Computed values

Crystal; Symmetry; Case; experiment; Method; Remark; V/N [Å3/atom]
BaSrSi; F-43m; -; -; vdW-DF2; -; 42.0
NaSn2(PO4)3; R-3; -; -; r2SCAN meta-GGA; -; 13.2
CsAuGa2; Cmcm; -; -; r2SCAN meta-GGA; -; 29.1
BN; Fmm2; -; BN (F-43m): volume = 5.91 Å³/atom (diffraction); vdW-DF3-opt2; -; 8.9
Co3CuIn2; P3m1; at a pressure of 4.5 GPa; -; GGA-PBEsol; -; 13.8
Ruddlesden–Popper Sr4Cr3O10; -; +0.8% isotropic strain within the (001) plane; -; GGA-PBEsol; not the ground state; 11.7
Ag2PdBr5; Cmcm; -; -; r2SCAN+rVV10; -; 27.2
Ge7C; Pmm2; +3% isotropic strain within the (010) plane; -; PET-OMat-S (machine-learned potential); -; 21.4